Computed values

Within DFT-HSE06, monoclinic BaZnTiF7 (P21/c) is found to have a calculated electronic band gap of 3.4 eV.
Within DFT-HSE06, TiPdGe (P-62m) (+1% uniaxial strain along [1-100]) is found to have a calculated electronic band gap of 0.0 eV.
Within DFT-HSE06, monoclinic Co3(AsO4)2 (cobalt(II) arsenate) (P21/c) is found to have a calculated electronic band gap of 3.6 eV.
Within DFT-r2SCAN, Hf2WIn (P4/mmm) is found to have a calculated electronic band gap of 0.0 eV.
Zn2SSe (R3m) was studied in LDA (VWN), where its calculated electronic band gap equals 1.3 eV.
orthorhombic Ca2PtCuAl4 (Amm2) was studied in DFT-PBEsol, where its calculated electronic band gap equals 0.0 eV.
triclinic Ag2BiCuF8 (P-1) was studied in DFT-HSE06, where its calculated electronic band gap equals 0.0 eV.
tetragonal Ga5P4Sb (I-4m2) (lattice parameters set to In5P4Sb values) was studied in DFT-HSE06, where its calculated electronic band gap equals 0.0 eV.
Within GFN1-xTB (tight binding), Ag2ZnI4 (I-4) is found to have a calculated electronic band gap of 3.0 eV.
tetragonal Ti5S4 (I4/m) was studied in DFT-HSE06, where its calculated electronic band gap equals 0.0 eV.
trigonal LaGeTeO6 (P312) was studied in DFT-HSE06, where its calculated electronic band gap equals 0.5 eV.
rhombohedral Al4BAs3Sb2 (R3m) was studied in PBE0, where its calculated electronic band gap equals 0.5 eV.
tetragonal CuAuAl2Te4 (I-4) was studied in DFT-HSE06, where its calculated electronic band gap equals 1.8 eV.
Rb3V2Cl2F5 (I4/mmm) was studied in r2SCAN+U, where its calculated electronic band gap equals 3.6 eV.
Within DFT-HSE06, the (100) surface of Pb2SeTe (Pmmn) (8.8 Å film) is found to have a calculated electronic band gap of 1.3 eV. Experiment gives bulk PbSe0.5Te0.5 (alloy, Fm-3m) a band gap of 0.3 eV (300 K, optical gap).
Within DD-r2SCANH, ilmenite zinc metastannate is found to have a calculated electronic band gap of 4.4 eV. Experiment gives ZnSnO3 (R-3) an optical gap of 3.7 eV (at an unstated temperature, by optical absorption).
YIn3GaN5 (R3m) (on the lattice of ScIn3GaN5) was studied in evGW0@r2SCAN, where its calculated electronic band gap equals 1.0 eV.
Within HISS, SnSi4Ge2C (Cm) (-4.5% biaxial strain in the (001) plane, other dimensions held) is found to have a calculated electronic band gap of 0.0 eV.
Within DFT-HSE06, Sc2O2S (P63/mmc) is found to have a calculated electronic band gap of 3.2 eV.
monoclinic Y5NpN6 (C2/m) was studied in DFT-HSE06, where its calculated electronic band gap equals 0.0 eV.
MnFeSi (P3m1) was studied in DFT-HSE06, where its calculated electronic band gap equals 0.0 eV.
tetragonal Ag2ZnO4 (I41/a) was studied in DFT-HSE06, where its calculated electronic band gap equals 2.2 eV.
orthorhombic Ba3Sn2O7 (Cmmm) ((001) in-plane biaxial strain of +2%) was studied in DFT-r2SCAN, where its calculated electronic band gap equals 2.4 eV.
rhombohedral Ti4Mo3 (R-3m) was studied in DFT-HSE06, where its calculated electronic band gap equals 0.0 eV.